DFT results

BaHgO₂ in R3̄m, no. 166, under biaxial strain of -1% in the (0001) plane by DFT (r2SCAN) => volume per atom 24 Å^3/atom; vs experimental value: unstrained BaHgO2 (P6322): volume 20.59 Å³/atom (diffraction)
Rh₂MnGe in I4/mmm, no. 139 by DFT (r2SCAN) => volume per atom 14 Å^3/atom
LiEu₂Pt₃ in R3̄m, no. 166 by DFT (r2SCAN) => volume per atom 19 Å^3/atom
BeCO₃ in P2₁3, no. 198 by DFT (r2SCAN) => volume per atom 16 Å^3/atom
CuFeCl₄ in C2/c, no. 15 by r²SCAN+U => volume per atom 22 Å^3/atom
VTaCN in P6̄m2, no. 187 by SevenNet-0 (machine-learned potential) => volume per atom 12 Å^3/atom
MgSO₄·H₂O in C2/c, no. 15 by r²SCAN+rVV10 => volume per atom 10 Å^3/atom; vs experimental value: volume 9.85 Å³/atom (193 K, diffraction)
PdAs2 in Pa-3 by r²SCAN+rVV10 => volume per atom 18 Å^3/atom; vs experimental value: volume 17.81 Å³/atom (diffraction)
MgS₂ in R3̄m, no. 166 by DFT (r2SCAN) => volume per atom 21 Å^3/atom
NaInTeSe in I2₁2₁2₁, no. 24 by DFT (r2SCAN) => volume per atom 34 Å^3/atom
wurtzite CdS by DFT (PBEsol) => volume per atom 25 Å^3/atom; vs experimental value: volume 25.12 Å³/atom (diffraction)
Cr₃O₈ in P1̄, no. 2 by r²SCAN+U => volume per atom 14 Å^3/atom
zinc-blende AlP by GFN1-xTB (tight binding) => volume per atom 22 Å^3/atom
Bi2In2Te2Se3 in R-3m by r²SCAN+rVV10 => volume per atom 32 Å^3/atom
InAl₂P₃ in P3m1, no. 156 by r²SCAN+D3(BJ) => volume per atom 22 Å^3/atom